formula & space group & system & method & formation energy per atom [eV atom⁻¹] & experimental value \\
\hline
HfNi4As4 & P-6m2 & - & r²SCAN+rVV10 & -0.4 & - \\
ZnSiSb2 & Pna21, orthorhombic & - & DFT (r2SCAN) & 0.0 & - \\
VSn2S2Se4 & P3m1, trigonal & - & r²SCAN+rVV10 & -0.6 & - \\
Cs2Hf4Zr2C3O6 & P21/c, monoclinic & - & DFT (r2SCAN) & -2.3 & - \\
Co-Ga compound CoGa3 & P42/mnm, tetragonal & - & BLYP & -0.2 & formation enthalpy -118 kJ/mol (by high-temperature direct synthesis calorimetry) \\
Mg7Si8O22(O2) & C2/m, monoclinic & - & DFT (r2SCAN) & -2.9 & - \\
AgZnSH & R-3m, rhombohedral & - & MS0 & -0.1 & - \\
Ca-Au compound Ca5Au3 & I4/mcm, tetragonal & - & DFT (r2SCAN) & -0.7 & - \\
MgIn4ON4 & Cmc21, orthorhombic & - & r²SCAN+rVV10 & -0.6 & - \\
Zr-W-Rh compound Zr2WRh & P4/mmm, tetragonal & - & DFT (PBEsol) & -0.4 & - \\
SrTmNpO6 & P-31c & - & DFT (r2SCAN) & -3.2 & - \\
orthorhombic zinc silicon nitride & Pna21, orthorhombic & - & r²SCAN+rVV10 & -1.0 & - \\
SrNi2Sn2O7 (strontium nickel tin oxide) & I4/mmm, tetragonal & - & r²SCAN+U & -1.9 & - \\
terbium tetraboride & P4/mbm, tetragonal & - & vdW-DF2 & -0.5 & - \\
La4IrSb (lanthanum iridium antimonide) & P21/m, monoclinic & - & DFT (r2SCAN) & -0.8 & - \\
Hf3Ir4Si4 & Immm & - & DFT (PBEsol) & -1.0 & - \\
SrLaO (strontium lanthanum oxide) & C2/m, monoclinic & - & r²SCAN+rVV10 & -2.0 & - \\
Zr-Ti-Pt compound ZrTiPt10 & C2/m, monoclinic & - & DFT (r2SCAN) & -0.7 & - \\
uranium diboride & P6/mmm, hexagonal & - & RPBE & -0.6 & formation enthalpy -164.5 kJ/mol (298 K) \\
BaPb2Nb2O8 & R3m & - & hybrid DFT (HSE06) & -2.4 & - \\
CsPbI2Br & Pmmm, orthorhombic & - & PET-MAD-S 1.6 (machine-learned potential) & -1.4 & - \\
SnBiO2Br & I4mm & - & rev-vdW-DF2 & -1.4 & - \\
ScGe1−xSix (x = 0.267) & Cmcm, orthorhombic & substitutionally disordered alloy & DFT (r2SCAN) & -0.9 & - \\
Sr4SbAsI2 & P2/m, monoclinic & - & r²SCAN+rVV10 & -1.6 & - \\